In the lab, SrAu2 (Imma) shows a volume of 24.15 Å³/atom (diffraction). At the r²SCAN+rVV10 level, SrAu2 in Imma shows a volume of 24.1 Å³ per atom.

According to HSEsol, monoclinic Cl6 Cs1 In1 Sn1 in P2_1, #4 has a magnetization M of 0.00 μB/atom.